LDA run on Na2SiN2 (C2/m) (remark: doubtful: the gap is so narrow that the bands may be crossed or inverted) finished: calculated bandgap energy = 0.1 eV
r2SCAN run on CsCuS2 (Cmcm) finished: calculated bandgap energy = 1.1 eV
HSEsol run on MgCdSnS3 (P3m1) finished: calculated bandgap energy = 1.2 eV
HSE06 run on InAl2N3 (I-4m2), -1.5% uniaxial strain along [110] finished: calculated bandgap energy = 2.9 eV
r2SCAN run on trigonal NiMnSe2 (P-3m1) finished: calculated bandgap energy = 0.2 eV
HSE06 run on monoclinic Bi4MoWO12 (C2) finished: calculated bandgap energy = 3.1 eV [experimental value: Bi4MoWO12 (alloy, Pca21): band gap 2.59 eV (diffuse reflectance)]
HSE06 run on tetragonal Sc3Ru2Au (P4/mmm), (101) surface, slab thickness = 12.3 Å finished: calculated bandgap energy = 0.0 eV
HSE06 run on SrO2 (Pa-3) finished: calculated bandgap energy = 5.2 eV
LDA run on SnAu (P6/mmm), 3 + 3 superlattice finished: calculated bandgap energy = 0.0 eV [experimental value: SnAu (B8_1, P63/mmc): band gap 0 eV (a metal, no gap)]
r2SCAN run on tetragonal TaAs (I41md) finished: calculated bandgap energy = 0.0 eV
HSE06 run on Li2CrUS4 (P2/m) finished: calculated bandgap energy = 1.1 eV
r2SCAN+rVV10 run on tetragonal Hg24Zn7NbSe32 (I-42m) finished: calculated bandgap energy = 0.0 eV